Calculations on orthorhombic RbBF4 (space group Pnma, No. 62) with r2SCAN (remark: without LO-TO splitting) yield a top optical phonon of 1160 cm-1.
Calculations on orthorhombic CuLaBaSe3 (space group Cmcm, No. 63) (at the lattice parameters of BaYCuSe3) with r2SCAN (remark: without LO-TO splitting) yield a top optical phonon of 225 cm-1.
With r2SCAN, we obtain for In2(HPO3)3 (space group P63/m) (remark: without LO-TO splitting) a top optical phonon of 2514 cm-1.
With PBEsol, we obtain for NiAs-type BaO (space group P63/mmc, No. 194) (biaxially strained by -2% in the (10-10) plane) (remark: without LO-TO splitting) a top optical phonon of 440 cm-1. Experiment gives unstrained BaO (Fm-3m) a highest zone-centre phonon of 146 cm⁻¹ (infrared TO mode).
Calculations on orthorhombic PtScSi (space group Pnma, No. 62) with r2SCAN (remark: without LO-TO splitting) yield a top optical phonon of 380 cm-1.
With MACE-MPA-0 (machine-learned potential), we obtain for La4Mg3Ga (space group R-3m) (+3% uniaxial strain along [1-100]) (remark: without LO-TO splitting) a top optical phonon of 197 cm-1.
With r2SCAN+rVV10, we obtain for orthorhombic AuNa2Sb (space group Cmcm, No. 63) (remark: without LO-TO splitting) a top optical phonon of 205 cm-1.
With r2SCAN, we obtain for θ-TaN (remark: without LO-TO splitting) a top optical phonon of 548 cm-1.
Calculations on orthorhombic NbNaS3 (space group Amm2, No. 38) with PET-OMAD-S (machine-learned potential) (remark: without LO-TO splitting) yield a top optical phonon of 429 cm-1.
Calculations on monoclinic VNaH3BP2O10 (space group C2/c, No. 15) with r2SCAN+U (remark: has imaginary modes; without LO-TO splitting) yield a top optical phonon of 3575 cm-1.
Calculations on orthorhombic NbAg3Se2S2 (space group Cmm2, No. 35) with r2SCAN+rVV10 (remark: without LO-TO splitting) yield a top optical phonon of 386 cm-1.
With r2SCAN+U, we obtain for Fe2GeO5 (space group P-1) (remark: without LO-TO splitting) a top optical phonon of 812 cm-1.
Calculations on NiMgSiO4 olivine with r2SCAN+U (remark: without LO-TO splitting) yield a top optical phonon of 982 cm-1.
With SevenNet-l3i5 (machine-learned potential), we obtain for monoclinic BaHBrCl (space group Pm, No. 6) (4 GPa) (remark: without LO-TO splitting) a top optical phonon of 4167 cm-1.
Calculations on monoclinic BiGa2AlB4O12 (space group C2, No. 5) with r2SCAN (remark: without LO-TO splitting) yield a top optical phonon of 1335 cm-1.
Calculations on monoclinic HfRb2Cl2I4 (space group C2/m, No. 12) (uniaxial strain ∥ [100]: -1%) with PBEsol (remark: without LO-TO splitting) yield a top optical phonon of 292 cm-1.